{"formula": "Rb5AuI4", "sg": "I4/mmm", "xc": "DFT (PBEsol)", "mean atomic volume [Å³ per atom]": 47.2}
{"formula": "ZnSiSb2", "sg": "I-42d", "xc": "HSE06 hybrid DFT", "mean atomic volume [Å³ per atom]": 27.6}
{"formula": "Al7N5P2", "sg": "I-4m2", "xc": "PET-MAD-S 1.6 (machine-learned potential)", "mean atomic volume [Å³ per atom]": 12.8}
{"formula": "TiMo2VSi4", "sg": "Pmm2", "xc": "r2SCAN meta-GGA", "mean atomic volume [Å³ per atom]": 14.1}
{"formula": "Pb5C3Ge2", "sg": "I-4m2", "xc": "PET-OMat-S (machine-learned potential)", "mean atomic volume [Å³ per atom]": 24.4}
{"formula": "RuMo4Ni", "sg": "P3m1", "case": "P = 2.5 GPa", "xc": "CHGNet 0.3.0 (machine-learned potential)", "mean atomic volume [Å³ per atom]": 14.7}
{"formula": "RbSr2TlI6", "sg": "R3", "xc": "HSE06 hybrid DFT", "mean atomic volume [Å³ per atom]": 49.9}
{"formula": "Lu2S3", "sg": "R-3m", "case": "+2% (0001) biaxial strain", "xc": "HSE06+D3", "mean atomic volume [Å³ per atom]": 26.3}
{"formula": "Ba3Mn2O5", "sg": "Immm", "xc": "HSE06 hybrid DFT", "remark": "not the ground state", "mean atomic volume [Å³ per atom]": 16.4}
{"formula": "LiBeSb", "sg": "P4/nmm", "xc": "DFT (PBEsol)", "mean atomic volume [Å³ per atom]": 16.4, "experiment": "LiBeSb (P63mc): volume 16.78 Å³/atom (diffraction)"}
{"formula": "Tl6TeO12", "sg": "R-3", "xc": "r2SCAN meta-GGA", "mean atomic volume [Å³ per atom]": 13.6, "experiment": "volume 13.32 Å³/atom (diffraction)"}
{"formula": "Mg6Si2NF", "sg": "Fm-3m", "case": "+1.6% (111) biaxial strain", "xc": "SG4", "mean atomic volume [Å³ per atom]": 15.8}
{"formula": "Y3MgCu3", "sg": "Cmcm", "xc": "r2SCAN meta-GGA", "mean atomic volume [Å³ per atom]": 21.5}
{"formula": "Ti3NbB4", "sg": "Cm", "xc": "r2SCAN meta-GGA", "mean atomic volume [Å³ per atom]": 10.8}
{"formula": "Ba2SmNbO6", "sg": "Fm-3m", "xc": "r2SCAN meta-GGA", "mean atomic volume [Å³ per atom]": 15.7}
{"formula": "Cs2UI5Br", "sg": "I4mm", "xc": "r2SCAN meta-GGA", "mean atomic volume [Å³ per atom]": 47.3}